Calculated properties

With r2SCAN meta-GGA, we obtain for monoclinic AsSc$_{6}$Se$_{3}$ in P2$_{1}$/m, monoclinic a D(E$_{F}$) of 0.52 per eV per atom.

With r2SCAN meta-GGA, we obtain for trigonal AuBa$_{6}$PdRh in P-31c, trigonal a number of interstitial electrons per formula unit of 0.14.

Calculations on Y2In on ZnO(0001) with r2SCAN with HSE06 band edges (remark: this method failed its lab check) yield an electron barrier height of -0.11 eV and a hole barrier height of 2.61 eV.

Calculations on HfTiO4 in I41/a (no spin) with r2SCAN meta-GGA yield an E$_{form}$ of -3.6 eV atom⁻¹. Experiment gives HfTiO4 (orthorhombic alpha-PbO2 type, disordered, Pbcn) a formation enthalpy of -2034 kJ/mol, or -3.513 eV/atom (powder, 298 K, oxide-melt solution calorimetry with tabulated oxide enthalpies).

Calculations on tetragonal CoNiSi$_{4}$ in P4/mmm, tetragonal with r2SCAN meta-GGA (remark: without LO-TO splitting) yield a top zone-centre optical mode of 437 cm^-1.

Calculations on the (0001) surface of Pt2Ag in P-3m1 with r2SCAN+rVV10 yield a workfunction of 5.9 eV.

With r2SCAN+rVV10, we obtain for cubic Na$_{2}$Te (110) with a cubic Ca$_{3}$BiN (110) overlayer a work of separation W$_{sep}$ of 0.583 J/m^2, a shortest distance across the interface of 3.09 Å and a dipole-induced potential shift at the interface of -0.640 eV.

Calculations on Fm-3m Co(111) on P63mc KSnAs(10-10) with r2SCAN+rVV10 with HSE06 band edges (remark: this method failed a lab check: a barrier's change between two metals on one substrate) yield an electron barrier height of 0.516 eV and a hole barrier height of 0.345 eV.

With r2SCAN meta-GGA, we obtain for hexagonal CaO$_{3}$Pd in P6$_{3}$22, hexagonal an energy above the hull (EAH) of 52 meV atom⁻¹, an E$_{coh}$ per atom of 4.58 eV atom⁻¹ and a density of 4.77 g/cm³.

Calculations on trigonal Cl$_{6}$HfNi in P-31c, trigonal (temperature: 600 K) with r2SCAN+U+rVV10 yield a cutoff frequency for 50% of the phonon heat transport in 100 nm grains of 39 cm^-1 and a cutoff frequency for 90% of the phonon heat transport in 100 nm grains of 76 cm^-1.

Calculations on interstitial H in gamma-O$_{7}$Si$_{2}$Y$_{2}$ in P2$_{1}$/c, monoclinic with DD-RSH-CAM yield a charge-state transition level (-1/+1) referenced to the VBM of 5.79 eV and a charge-state transition level (-1/+1) under the CBM of 2.95 eV.

Calculations on orthorhombic ordered Ga$_{0.5}$Al$_{0.5}$N in Pmc2$_{1}$, orthorhombic with r2SCAN shifted to the HSE06 gap yield a photon energy at which the direct absorption coefficient reaches 1 μm⁻¹ of 4.40 eV, a computed E$_{onset}$ − E$_{g}$ of 0.02 eV, a photon energy at which the direct absorption coefficient reaches 10 μm⁻¹ of 5.25 eV, an absorption coefficient at 589 nm from direct transitions of 0.00 per μm and an ideal solar cell efficiency η (thickness L = 0.5 μm, direct absorption) of 0.0 %.

Calculations on beta-Lu$_{2}$O$_{7}$Si$_{2}$ with sX-LDA yield a computed energy band gap of 6.2 eV. In the lab, Lu2O7Si2 (C2/m) shows an optical gap of 7.15 eV (10 K, exciton peak in synchrotron VUV luminescence excitation).

With r2SCAN+U, we obtain for La4NiCo3O12 in P-1 (remark: without LO-TO splitting) a top zone-centre optical mode of 646 cm^-1.

Calculations on tetragonal Ni$_{6}$PtRu in P4/mmm, tetragonal with r2SCAN meta-GGA yield a magnitude of the Ni spin magnetic moment with spin-orbit coupling of 0.95 μ_B, a magnitude of the Ru spin magnetic moment with spin-orbit coupling of 1.67 μ_B, a magnitude of the Pt spin magnetic moment with spin-orbit coupling of 0.29 μ_B and a total m$_{s}$ (with SOC) of 7.27 μB per formula unit.

Calculations on tetragonal Al$_{2}$CoIr$_{2}$NiV$_{2}$ in P-4m2, tetragonal with r2SCAN meta-GGA yield a L* value of 75, an a* of 1, a CIELAB b* of -7 and a chroma in the CIE L*a*b* colour space of 7.

Calculations on Ni substituting for Ge in chalcopyrite As$_{2}$CdGe with r2SCAN+rVV10 with HSE06 band edges yield a no. of unpaired e⁻ (charge 0) of 2 and a no. of unpaired e⁻ (charge -1) of 3.

With r2SCAN with HSE06 band edges, we obtain for Er substituting for Mg in tetragonal BeMgSe$_{2}$ in I-42d, tetragonal (remark: further charges may be stable) an E$_{ZPL}$ (hole capture, initial charge 0) of 3.09 eV, a relaxation energy for hole capture in charge state 0 of 0.23 eV, a mean phonon energy of the q → q + 1 hole-capture transition with q = 0 of 41 meV, a Huang–Rhys factor (lower bound) for hole capture in the 0 charge state of 5.7, a classical energy barrier for hole capture by multiphonon emission at charge 0 of 8.69 eV and an emission maximum assuming radiative hole capture by a center of charge 0 of 2.85 eV.

Calculations on tetragonal As$_{2}$CaFe$_{2}$ in I4/mmm, tetragonal with r2SCAN meta-GGA yield a computed energy band gap of 0.0 eV.

Calculations on BaSc2Ge3O10 in P21/m with r2SCAN meta-GGA yield a bulk-to-shear modulus ratio of 2.01, a longitudinal speed of sound of 5.75 km s⁻¹, a v$_{t}$ of 3.14 km s⁻¹, a mean acoustic wave velocity of 3.51 km s⁻¹, a Debye temp. of 441 K and a minimum lattice contribution to the thermal conductivity of 1.2 W m⁻¹ K⁻¹.

Calculations on trigonal NiSc$_{2}$Se$_{5}$ in P-3m1, trigonal with r2SCAN+rVV10 yield a cell volume per atom of 22 Å³ per atom.

Calculations on orthorhombic La$_{2}$S$_{5}$Sn(100) in Pbam, orthorhombic (S termination above S and La, from the bulk band edges) with HSE06 hybrid DFT yield a surface ionisation energy of 6.1 eV.

With r2SCAN meta-GGA, we obtain for rhombohedral AgSc$_{2}$Zn$_{16}$ in R3m, rhombohedral an occupation n_3d per Sc atom of 2.3, a Sc 3d-band center vs. E$_{F}$ (occupied states) of -1.56 eV, an occupation n_4d per Ag atom of 9.8, an Ag 4d-band center vs. E$_{F}$ (occupied states) of -5.40 eV, an occupation n_3d per Zn atom of 10 and a Zn 3d-band center vs. E$_{F}$ (occupied states) of -7.85 eV.

With r2SCAN meta-GGA, we obtain for monoclinic In$_{2}$Na$_{3}$O$_{6}$Y in C2/m, monoclinic a m*$_{h}$,a of 3.0 m_0, a b-axis hole effective mass of 3.5 m_0 and a m$_{h}$* (⊥ ab plane) of 21 m_0.

Calculations on Al substituting for Zr in monoclinic Ca$_{2}$HfO$_{6}$Zr in P2$_{1}$/c, monoclinic with r2SCAN with HSE06 band edges yield a no. of unpaired e⁻ (charge +2) of 1, a no. of unpaired e⁻ (charge +1) of 0.00, a no. of unpaired e⁻ (charge 0) of 1 and a no. of unpaired e⁻ (charge -1) of 0.00.

Calculations on Na3CoCl6 in P-1, no. 2 with r2SCAN+U yield a Curie–Weiss θ of -20 K.

With HSE06 hybrid DFT, we obtain for Li4TiOsO6 in C2 a computed E$_{g}$ (direct) of 2.31 eV.

With PET-OMat-S (machine-learned potential), we obtain for Ga6NP5 in P3m1 a softest optical mode frequency at q = 0 (negative if unstable) of 49.13 cm^-1.

Calculations on monoclinic Ba$_{2}$KNb$_{2}$O$_{9}$Ru in P2/m, monoclinic (double counting: following, bands: pbesol, kelvin: 600) with PBEsol+DMFT at 600 K, paramagnetic yield a paramagnetic DMFT band gap of 0.0 eV, a DMFT mass enhancement 1/Z of 1.61, a Sommerfeld coefficient γ per formula unit from DMFT of 15.0 mJ/(mol K²), a maximum persistent local moment μ$_{loc}$ (one Cartesian component, paramagnetic DMFT) of 0.54 μ_B and a largest single-axis instantaneous local moment from dynamical mean-field theory of 1.43 μ_B.

With rVV10, we obtain for trigonal S$_{2}$Se$_{4}$Sn$_{2}$Zr in P3m1, trigonal a computed energy band gap of 0.4 eV.

Calculations on triclinic C$_{6}$H$_{12}$N$_{2}$PdS$_{4}$ in P-1, triclinic (1.5 GPa) with rVV10 yield a cell volume per atom of 10 Å³ per atom.

With r2SCAN meta-GGA, we obtain for monoclinic CoFeP$_{6}$ in C2/m, monoclinic a bulk modulus of 146 GPa.